Tables give the first ionization energy of arsenic as 9.79 eV. In the gas phase, selenium has a first ionization energy of 9.75 eV as a free atom. Tables give the first ionization energy of bromine as 11.81 eV. The first ionization energy of krypton is 14.00 eV.